- KLi2As (R3m), on the lattice of KLi2P: M08-HX calculated smallest direct gap 2.219 eV
- GaLuO3 (P63cm, hexagonal): HSE06 calculated least direct gap 4.64 eV, calculated band gap with spin-orbit coupling 4.60 eV, calculated least direct gap with spin-orbit coupling 4.62 eV
- Cu2LuO4 (C2/c, monoclinic): r2SCAN bulk over shear modulus 2.42, longitudinal sound speed 5.86 km/s, transverse sound speed 3.03 km/s, mean sound speed 3.39 km/s, Debye temperature 461 K, minimum lattice thermal conductivity 1.4 W/(m K)
- CsHSO4 (P21/c), holes: HSE06+SOC (remark: The holes are so heavy that they may hop rather than move in bands, which the calculation assumes) Seebeck coefficient at 600 K (doping 1e+18 per cm³) 841 μV/K, Seebeck coefficient at 600 K (doping 1e+19 per cm³) 643 μV/K, Seebeck coefficient at 600 K (doping 1e+20 per cm³) 444 μV/K, Seebeck coefficient at 600 K (doping 1e+21 per cm³) 245 μV/K
- C2Nb2SiTa2 (R3m, rhombohedral), -1.2% biaxial strain in the (0001) plane: PBEsol volume 13.6 Å³ per atom
- SnNb6S8 (P-3): r2SCAN states at the Fermi level per eV per atom of its element (Sn 5s) 0.009, states at the Fermi level per eV per atom of its element (Sn 5p) 0.15, states at the Fermi level per eV per atom of its element (Nb 4d) 0.26, states at the Fermi level per eV per atom of its element (S 3p) 0.039
- CeSb2Se6Tl3 (C2/m, monoclinic): r2SCAN+rVV10 other spins edge below the valence band top 0.71 eV, other spins edge above the conduction band bottom 0.02 eV
- BiHfTi4 (C2/m, monoclinic): r2SCAN plasma frequency 1.74 eV, rms Fermi velocity 1.88 ×10⁵ m/s, resistivity times mean free path 33.1 ×10⁻¹⁶ Ω m², lowest plasma frequency 1.32 eV, highest plasma frequency 2.09 eV, resistivity times mean free path along best axis 25.4 ×10⁻¹⁶ Ω m²
- CrGe2 (Pnma): r2SCAN shear modulus 77.5 GPa, Young's modulus 175 GPa, Poisson ratio 0.13, density 7.04 g/cm³, hydrostatic bulk modulus 78.2 GPa, universal anisotropy index 0.10
- Ca3Pd2Zn9 (Immm, orthorhombic): r2SCAN states at the Fermi level per eV per atom of its element (Ca 3d) 0.57, states at the Fermi level per eV per atom of its element (Pd 4d) 0.17, states at the Fermi level per eV per atom of its element (Zn 3d) 0.007
- F4FeLi (C2/c, monoclinic): r2SCAN+U volume 13.5 Å³ per atom
- Zr2N (P42/mnm): r2SCAN states at the Fermi level 0.44 per eV per atom
- Ge7Ir3 (Im-3m, cubic): r2SCAN bulk modulus 163 GPa
- BrCdHS (P63mc, hexagonal): r2SCAN+rVV10 shifted to the HSE06 gap refractive index at long wavelengths 2.03, electronic permittivity 4.13, refractive index at 589 nm 2.10, birefringence at long wavelengths 0.057, birefringence at 589 nm 0.073, Abbe number 23
- W(110) on TaN(11−20) (ε-TaN structure): r2SCAN+rVV10 work of separation 3.56 J/m², work of adhesion (at most twice the metal's surface energy) 3.56 J/m², contact angle 95.2 degrees, spacing 1.84 Å
- beta-silicon triboride, Ga-on-Si substitution, site 8h at 0 0.15 0.0, in the growth that favours it most: r2SCAN with HSE06 band edges (remark: further charges may be stable) formation energy with Fermi level at valence band top (charge 0) 0.82 eV, formation energy with Fermi level at valence band top (charge -1) 1.91 eV
- amorphous Si60Al40 oxynitride with 11% N: r2SCAN (remark: a learned potential made the glass) static dielectric constant 5.58
- BiSc2Sn3 (I41/amd, tetragonal): r2SCAN interband ε2 (3 eV) 18, interband ε2 (5 eV) 8.6
- INa3O6Rb2 (C2/m, monoclinic): r2SCAN+SOC valence spin splitting 0.00 meV, valence spin splitting coefficient α 0.00 eV Å, conduction spin splitting 0.00 meV, conduction spin splitting coefficient α 0.00 eV Å
- Au4HfZn5 (P4/mmm, tetragonal): r2SCAN width of hyperbolic range 0.00 eV, mean interband ε2 from 800 to 2500 nm 49
- ordered Mg0.8Cd0.2S (I-4m2, tetragonal), H interstitial: r2SCAN with HSE06 band edges transition level above valence band (+1/-1) 2.26 eV, transition level below conduction band (+1/-1) 1.48 eV
- Ag2AuCa (Cmcm, orthorhombic): r2SCAN reflectance (450 nm) 69 %, reflectance (550 nm) 69 %, reflectance (633 nm) 68 %, reflectance (650 nm) 69 %
- RbCe2Se3 (P63/mmc): r2SCAN+rVV10 field gradient Vzz (Rb) -5.05 ×10²¹ V/m², field gradient's asymmetry (Rb) 0.00, quadrupole coupling size (Rb) 16.3 MHz, highest NQR line (Rb) 8.16 MHz
- PBr5 (Pbcm): r2SCAN+rVV10 volume 32.6 Å³ per atom [experiment: volume = 32.83 Å³/atom (diffraction)]